Calculated properties

Crystal & Symmetry & Case & expt. & Method & Remark & Calculated electronic band gap [eV] \\
\hline
PtIr2OsP4Te4 & #1 & - & - & HSE06 hybrid DFT & - & 1.22 \\
orthorhombic indium monosulfide & - & - & band gap 1.9 eV (single crystal, 300 K, optical measurements) & rSCAN & - & 1.25 \\
Nd2PtPdP2 & P-6m2 & on the lattice of La2PtPdP2 & - & HSE06 hybrid DFT & - & 0.00 \\
GaSbTe & #62 & - & - & G0W0 with spin-orbit coupling & - & 1.12 \\
PtAl & #59 & - & PtAl (P213): band gap 0 eV (a metal, no gap) & DFT-LDA & - & 0.00 \\
KBa2SbO & #123 & - & - & mBJ & - & 0.92 \\
D022-MgAl3 & #139 & - & - & DFT-LDA & - & 0.00 \\
C13H9F2NO & #2 & - & - & HSE06 hybrid DFT & - & 4.09 \\
Ga3AlAsSb3 & #156 & ε_[11-20] = -3%, uniaxial & - & r2SCAN+SOC & - & 0.00 \\
AlGa2B2P5 & #160 & under 1.5 GPa & - & r2SCAN meta-GGA & - & 0.97 \\
Pt2Se3Te & #11 & - & - & r2SCAN meta-GGA & - & 0.00 \\
ZnMoN2 & #186 & - & - & r2SCAN meta-GGA & - & 0.07 \\
Cd5Zn2Se3Te4 & #160 & - & - & HSE06 hybrid DFT & - & 1.05 \\
Hf3TaNi2(110) surface & #42 & 6.6 Å thick & - & r2SCAN+rVV10 & - & 0.00 \\
SrCuSbOSe2 & P21/m & - & - & HSE06 hybrid DFT & - & 1.86 \\
MnFeN2 & #160 & - & - & HSE06 hybrid DFT & - & 0.00 \\
Pt2B & - & (010) thin film, approximately 8 Å thick, with Ni on the outermost Pt sites & - & DFT-LDA & - & 0.00 \\
Hg3V2O6 & #12 & - & - & an optimally tuned hybrid with spin-orbit coupling & - & 2.56 \\
Cs3MoO3H3 & #146 & ε_[1-100] = +1%, uniaxial & - & HSE06 hybrid DFT & - & 4.10 \\
Hf2ZnN & - & (11-20) thin film, thickness: approx. 10 Å, indexing: ordered cell, substitution: Mg for outermost Zn & - & HSE03 & - & 0.00 \\
RbWBr6 & #15 & - & - & HSE06 hybrid DFT & - & 0.95 \\
Rb4Ac3BiS8 & #166 & - & - & r2SCAN+rVV10 & - & 3.08 \\
AuCuIn2Te4 & #42 & - & - & DFT (PBEsol) & - & 0.00 \\
Cu2BeGeTe4 & I-42m & - & - & HSE06 hybrid DFT & without spin-orbit coupling & 0.12 \\